Computed values

G0W0+BSE run on ordered Mg0.25Zn0.75Te (P-4m2) finished: refractive index at 589 nm including excitonic effects = 2.984
HSE06+BSE run on β-PbO (Pbcm), +1.6% uniaxial strain along [001], other dimensions held finished: refractive index at 589 nm including excitonic effects = 2.815 [experimental value: unstrained PbO (Pbcm): refractive index = 2.61 (mineral optics)]